{"formula": "InSn", "sg": "P4/mmm", "xc": "r²SCAN", "lowest optical phonon frequency at Γ (imaginary shown as negative) [cm-1]": -25.94}
{"formula": "ordered In0.4Ga0.6P", "sg": "I-4m2", "xc": "r²SCAN", "lowest optical phonon frequency at Γ (imaginary shown as negative) [cm-1]": 60.36, "direction-averaged lattice contribution to the thermal conductivity at 300 K [W m⁻¹ K⁻¹]": 46.28, "κL perpendicular to c at 300 K [W m⁻¹ K⁻¹]": 53.11, "mean κ_lat of the monoisotopic crystal at T = 300 K [W m⁻¹ K⁻¹]": 47.94}
{"formula": "Ag3Tl2BiO6", "sg": "C2/m", "case": "+1.6% biaxial strain in the (100) plane, other dimensions held", "xc": "r²SCAN", "lowest optical phonon frequency at Γ (imaginary shown as negative) [cm-1]": 19.79}
{"formula": "Ti3Nb3C4N2", "sg": "P4mm", "xc": "GGA-PBEsol", "lowest optical phonon frequency at Γ (imaginary shown as negative) [cm-1]": 112.9}
{"formula": "RbTaSI4", "sg": "C2", "case": "on the lattice of RbTaSBr4", "xc": "HSE06+D3", "remark": "doubtful: it relaxed to a cell whose proportions differ from the given one's by over 8%", "lowest optical phonon frequency at Γ (imaginary shown as negative) [cm-1]": 38.84}
{"formula": "CsKSn2O3", "sg": "C2", "xc": "r²SCAN", "lowest optical phonon frequency at Γ (imaginary shown as negative) [cm-1]": 49.48, "one-third of the trace of the high-frequency dielectric tensor": 4.228, "long-wavelength index of refraction (isotropic average)": 2.056}
{"formula": "ordered Zr0.5Hf0.5S1.5Te0.5", "sg": "P3m1", "xc": "rVV10", "lowest optical phonon frequency at Γ (imaginary shown as negative) [cm-1]": 17.98}
{"formula": "CaSnO3 (calcium stannate)", "sg": "R-3", "xc": "r²SCAN", "lowest optical phonon frequency at Γ (imaginary shown as negative) [cm-1]": 158.1, "direction-averaged lattice contribution to the thermal conductivity at 300 K [W m⁻¹ K⁻¹]": 12.69, "κL perpendicular to c at 300 K [W m⁻¹ K⁻¹]": 14.07, "c-axis lattice thermal conductivity at 300 K [W m⁻¹ K⁻¹]": 9.931, "mean κ_lat of the monoisotopic crystal at T = 300 K [W m⁻¹ K⁻¹]": 12.89, "experimental value": "CaSnO3 (Pnma): thermal conductivity = 0.0327 W/(cm K) (318.7 K, specimen density 5.08 g/cm3, 0.57% water absorption), thermal conductivity = 0.0333 W/(cm K) (ceramic, 338.6 K, sample density 5.08 g/cm3, water absorption 0.57%, longitudinal heat flow), thermal conductivity = 0.03 W/(cm K) (337.4 K, specimen density 5.08 g/cm3, 0.57% water absorption, second run)"}
{"formula": "Cs3PS3", "sg": "R3m", "xc": "MACE-MPA-0 (machine-learned potential)", "lowest optical phonon frequency at Γ (imaginary shown as negative) [cm-1]": 34.10}
{"formula": "ScFe3B2", "sg": "P6/mmm", "xc": "PET-OMat-S (machine-learned potential)", "lowest optical phonon frequency at Γ (imaginary shown as negative) [cm-1]": 159.9}
{"formula": "Zn3Se2Te", "sg": "Imm2", "xc": "r²SCAN", "lowest optical phonon frequency at Γ (imaginary shown as negative) [cm-1]": 61.13}
{"formula": "α-cristobalite germanium dioxide", "case": "+2% biaxial strain in the (110) plane", "xc": "GGA-PBEsol", "lowest optical phonon frequency at Γ (imaginary shown as negative) [cm-1]": 67.13, "one-third of the trace of the high-frequency dielectric tensor": 2.939, "long-wavelength index of refraction (isotropic average)": 1.714, "experimental value": "unstrained GeO2 (P42/mnm): electronic permittivity = 4.4 (along c); unstrained GeO2 (quartz, P3121): refractive index = 1.735"}
{"formula": "MgAgAl4", "sg": "C2/m", "case": "+1.6% biaxial strain in the (001) plane", "xc": "PET-OMat-S (machine-learned potential)", "lowest optical phonon frequency at Γ (imaginary shown as negative) [cm-1]": 77.17}
{"formula": "TaIrSi", "sg": "F-43m", "case": "-1.5% uniaxial strain along [111]", "xc": "GGA-PBEsol", "lowest optical phonon frequency at Γ (imaginary shown as negative) [cm-1]": 202.1}
{"formula": "W2RuNi", "sg": "I4/mmm", "xc": "GGA-PBEsol", "lowest optical phonon frequency at Γ (imaginary shown as negative) [cm-1]": 134.7, "ρab (phonon-limited, 300 K) [μΩ·cm]": 9.620, "phonon resistivity ρph parallel to c at T = 300 K [μΩ·cm]": 12.08, "electron-phonon interaction constant lambda": 0.382, "electronic mean free path at T = 300 K [nm]": 9.884}
{"formula": "ordered Ge0.7Si0.3", "sg": "Imm2", "xc": "GFN1-xTB (tight binding)", "lowest optical phonon frequency at Γ (imaginary shown as negative) [cm-1]": 53.65}
{"formula": "HfMnPdRh", "sg": "F-43m", "xc": "HSE06", "lowest optical phonon frequency at Γ (imaginary shown as negative) [cm-1]": 126.2}
{"formula": "ordered Hg0.8Cd0.2Se0.4Te0.6", "sg": "Imm2", "case": "+1% biaxial strain in the (010) plane, other dimensions held", "xc": "PET-OMat-S (machine-learned potential)", "lowest optical phonon frequency at Γ (imaginary shown as negative) [cm-1]": 22.04}
{"formula": "CuCNTe", "sg": "P6_3mc", "xc": "GGA-PBEsol", "lowest optical phonon frequency at Γ (imaginary shown as negative) [cm-1]": 25.72, "one-third of the trace of the high-frequency dielectric tensor": 5.421, "energy at which optical absorption first reaches 10 per micrometre [eV]": 2.702, "optical reflectivity at a wavelength of 589 nm [%]": 21.55, "index of refraction at 589 nm": 2.705, "imaginary part of the refractive index at 589 nm": 0.257}
{"formula": "In3GaAl2N6", "sg": "P3m1", "case": "-1.2% biaxial strain in the (0001) plane", "xc": "r²SCAN", "lowest optical phonon frequency at Γ (imaginary shown as negative) [cm-1]": 53.09}
{"formula": "PtZn3", "sg": "Pmm2", "xc": "GGA-PBEsol", "lowest optical phonon frequency at Γ (imaginary shown as negative) [cm-1]": 87.76, "electron-phonon interaction constant lambda": 0.403, "electronic mean free path at T = 300 K [nm]": 11.63}
{"formula": "Sn2SiC", "sg": "P3m1", "case": "-1% uniaxial strain along [0001]", "xc": "GGA-PBEsol", "lowest optical phonon frequency at Γ (imaginary shown as negative) [cm-1]": 50.25}
{"formula": "ordered Mg0.2Cd0.8O", "sg": "I4/m", "case": "-2% biaxial strain in the (100) plane", "xc": "r²SCAN", "lowest optical phonon frequency at Γ (imaginary shown as negative) [cm-1]": 105.2}
{"formula": "Ti3Mo2Cu", "sg": "P-3m1", "xc": "MACE-MPA-0 (machine-learned potential)", "lowest optical phonon frequency at Γ (imaginary shown as negative) [cm-1]": 150.6}